Q: What does DFT-HSE06 give for a-As₀.₄Te₀.₂₈Sb₀.₂Se₀.₁₂ (remark: a learned potential made the glass)?
A: The calculated band gap excluding tail states is 1.439 eV.

Q: What does HSE06+SOC give for an InₓGa₁₋ₓP (x = 0.9375)/InₓAl₁₋ₓAs (x = 0.6875) heterostructure, coherently strained to (001)-oriented InP?
A: The conduction band offset ΔE_c (positive if lower in In₀.₉₃₇₅Ga₀.₀₆₂₅P) is -0.038 eV, the valence band offset ΔE_v (positive if lower in In₀.₆₈₇₅Al₀.₃₁₂₅As) is -0.324 eV, the calculated band gap of In₀.₉₃₇₅Ga₀.₀₆₂₅P is 1.365 eV and the calculated band gap of In₀.₆₈₇₅Al₀.₃₁₂₅As is 1.003 eV.

Q: What does DFT-r2SCAN give for RhAuSn₄ in P4/mmm, no. 123?
A: The CIELAB lightness L* is 83, the a* (CIELAB colour) is -1, the colour coordinate b* is 8 and the colour coordinate C* (CIELAB) is 8.

Task: estimate the DFT-r2SCAN result for Mn₂Ge₃S₂Se₃ in R3m, no. 160 (at 0.5 gigapascals).
Answer: lowest optical phonon frequency at Γ (imaginary shown as negative) -73.48 cm^-1

Task: estimate the BLYP result for elpasolite Cs₂NaYBr₆ (ε_biax = +0.8% in the (001) plane).
Answer: volume per atom 39.1 Å3/atom
Experimentally, unstrained Cs2NaYBr6 (Fm-3m) has a volume of 36.12 Å³/atom (diffraction).

Task: estimate the DFT-r2SCAN result for Cu2InAlSe2S2 in P1.
Answer: average phonon frequency of the Cu atoms 111 cm^-1, average phonon frequency of the In atoms 124 cm^-1, average phonon frequency of the Al atoms 313 cm^-1, average phonon frequency of the Se atoms 159 cm^-1 and average phonon frequency of the S atoms 270 cm^-1

Task: estimate the DD-RSH-CAM result for a H interstitial (Hᵢ) in In₄As₃P in Pmm2, no. 25.
Answer: ε(0/+1) − E_v 0.70 eV and E_c − ε(0/+1) 0.00 eV

Q: What does r2SCAN+rVV10 give for KCuZrCl₆ in P3̄1c, no. 163?
A: The m* of holes parallel to the (001) plane is 36 m_0.

Task: estimate the r2SCAN+rVV10 result for AgSeS₅ in P1̄, no. 2.
Answer: formation energy 0.08 eV per atom

Q: What does MACE-MPA-0 (machine-learned potential) give for MoSnPtTe₆ in Cm, no. 8?
A: The formation energy is -0.21 eV per atom.

Task: estimate the HSE06+SOC result for LaAsP₄ in P2₁/m, no. 11.
Answer: intrinsic Seebeck coefficient at 300 K -426 μV/K, intrinsic Seebeck coefficient at 600 K -236 μV/K and intrinsic Seebeck coefficient at 900 K -181 μV/K

Task: estimate the DFT-r2SCAN result for a (101)-oriented W₂B surface in I4/mcm, no. 140 (top layer W, then B).
Answer: workfunction 4.37 eV